First-principles data

compound & space group & case & experiment & method & result \\
\hline
C15 ZrZn$_{2}$ & No. 227 & - & volume = 16.86 Å³/atom (diffraction) & r2SCAN & average volume per atom 17 Å³ per atom \\
NaH$_{3}$SeO$_{5}$ & No. 9 & - & - & r2SCAN+D4 & average volume per atom 11 Å³ per atom \\
ordered MnSi$_{0.5}$Ge$_{0.5}$ & No. 4 & (100) facet, 4.6 Å thick film & - & CHGNet 0.3.0 (machine-learned potential) & γ$_{surf}$ 0.9 J/m^2 \\
LaAgSb2 & P4/nmm & - & - & PBE & crystallographic density D$_{x}$ 7.56 g/cm³; formation energy ΔE$_{cp}$ relative to the most competing phases -88 meV/atom; crystal binding energy relative to isolated atoms 3.78 eV per atom; DOS at the Fermi level 0.26 per eV per atom \\